Simulation summary

[hybrid DFT (HSE06)] Mn2RuTe6 in P-31m: calculated VBM–CBM gap = 0.0 eV
[hybrid DFT (HSE06)] V2Te3 in P21/m: calculated VBM–CBM gap = 0.0 eV
[hybrid DFT (HSE06)] Li₂ZrTeO₆ in No. 146: calculated VBM–CBM gap = 4.9 eV [lab value: band gap 4.06 eV]
[hybrid DFT (HSE06)] Ta₂Nb₂Mo₃Pt in No. 47: calculated VBM–CBM gap = 0.0 eV
[r²SCAN+U] V₆O₇F₅ in No. 1: calculated VBM–CBM gap = 0.6 eV
[AK13] Cd₂Pb₃S₃Se₂ in No. 44: calculated VBM–CBM gap = 0.8 eV
[hybrid DFT (HSE06)] CsNbCl₆ (cesium hexachloroniobate(V)) in No. 15: calculated VBM–CBM gap = 3.4 eV
[TASK] SnPbO₂ in No. 6, SL with (m, n) = (3, 3): calculated VBM–CBM gap = 2.7 eV
[DFT (PBEsol)] Sr₂TaNbO₆ in No. 225: calculated VBM–CBM gap = 0.0 eV
[DFT (r2SCAN)] SrBF₅ in No. 31: calculated VBM–CBM gap = 8.7 eV
[hybrid DFT (HSE06)] Rb₃Bi₃NpS₈ in No. 166: calculated VBM–CBM gap = 2.3 eV
[r²SCAN+rVV10] NaDyO2 in C2/c (remark: 4f levels left out): calculated VBM–CBM gap = 5.0 eV